Simulation summary

Formula & Space group & Method & Result & lab value \\
\hline
ZrVSe4 & C2/m & r²SCAN+rVV10 & convex hull distance ΔE_hull 78 meV/atom; cohesion energy 4.77 eV per atom; total density of states (TDOS) at EF 0.26 per eV per atom; bare electronic specific heat coefficient γ 3.72 mJ/(mol K²); theoretical density 5.49 g cm⁻³ & - \\
LaCuAu4Al2 & R-3m & r2SCAN meta-GGA & convex hull distance ΔE_hull 72 meV/atom; cohesion energy 4.13 eV per atom; total density of states (TDOS) at EF 0.34 per eV per atom; bare electronic specific heat coefficient γ 6.40 mJ/(mol K²); theoretical density 11.44 g cm⁻³; heat of formation with spin-orbit effects included -0.562 eV per atom & - \\
LaNiO3 & R-3c & r²SCAN+U & convex hull distance ΔE_hull 0.0 meV/atom; total density of states (TDOS) at EF 0.13 per eV per atom; bare electronic specific heat coefficient γ 1.55 mJ/(mol K²); theoretical density 7.17 g cm⁻³ & Sommerfeld coefficient = 11.7 mJ/(mol K²) (on a single crystal), density = 7.212 g/cm³ (perovskite, from unit-cell volume) \\
Ba2Pd4GeBi3 & P-4m2 & r²SCAN+rVV10 & convex hull distance ΔE_hull 69 meV/atom; cohesion energy 4.06 eV per atom; total density of states (TDOS) at EF 0.54 per eV per atom; bare electronic specific heat coefficient γ 12.8 mJ/(mol K²); theoretical density 9.39 g cm⁻³; heat of formation with spin-orbit effects included -0.639 eV per atom & - \\
Rh3Pd2Pt3 & C2/m & r2SCAN meta-GGA & convex hull distance ΔE_hull 41 meV/atom; cohesion energy 5.19 eV per atom; total density of states (TDOS) at EF 1.51 per eV per atom; bare electronic specific heat coefficient γ 28.48 mJ/(mol K²); theoretical density 15.65 g cm⁻³; heat of formation with spin-orbit effects included 0.003 eV per atom & - \\
Mg3In2Bi & P4/mmm & r2SCAN meta-GGA & convex hull distance ΔE_hull 110 meV/atom; cohesion energy 2.13 eV per atom; total density of states (TDOS) at EF 0.39 per eV per atom; bare electronic specific heat coefficient γ 5.58 mJ/(mol K²); theoretical density 5.86 g cm⁻³; heat of formation with spin-orbit effects included -0.086 eV per atom & - \\
Na4AuSn & Fmmm & r2SCAN meta-GGA & convex hull distance ΔE_hull 17 meV/atom; cohesion energy 2.10 eV per atom; total density of states (TDOS) at EF 0.38 per eV per atom; bare electronic specific heat coefficient γ 5.34 mJ/(mol K²); theoretical density 4.44 g cm⁻³; heat of formation with spin-orbit effects included -0.268 eV per atom & - \\
Ba2NiZn & Amm2 & r²SCAN+rVV10 & convex hull distance ΔE_hull 101 meV/atom; cohesion energy 2.79 eV per atom; total density of states (TDOS) at EF 0.68 per eV per atom; bare electronic specific heat coefficient γ 6.40 mJ/(mol K²); theoretical density 5.08 g cm⁻³ & - \\
Y3NiZn2 & Pnma & r2SCAN meta-GGA & convex hull distance ΔE_hull 28 meV/atom; cohesion energy 3.68 eV per atom; total density of states (TDOS) at EF 0.62 per eV per atom; bare electronic specific heat coefficient γ 8.70 mJ/(mol K²); theoretical density 5.67 g cm⁻³ & - \\
TaVPd6 & P4/mmm & r2SCAN meta-GGA & convex hull distance ΔE_hull 4 meV/atom; cohesion energy 5.04 eV per atom; total density of states (TDOS) at EF 0.34 per eV per atom; bare electronic specific heat coefficient γ 6.32 mJ/(mol K²); theoretical density 12 g cm⁻³; heat of formation with spin-orbit effects included -0.386 eV per atom & - \\
CaMg2In9 & P4/mmm & r2SCAN meta-GGA & convex hull distance ΔE_hull 26 meV/atom; cohesion energy 2.44 eV per atom; total density of states (TDOS) at EF 0.42 per eV per atom; bare electronic specific heat coefficient γ 12.0 mJ/(mol K²); theoretical density 6.27 g cm⁻³ & - \\
CaMg2Au4In & R-3m & r2SCAN meta-GGA & convex hull distance ΔE_hull 97 meV/atom; cohesion energy 3.25 eV per atom; total density of states (TDOS) at EF 0.32 per eV per atom; bare electronic specific heat coefficient γ 6.08 mJ/(mol K²); theoretical density 10.21 g cm⁻³; heat of formation with spin-orbit effects included -0.547 eV per atom & - \\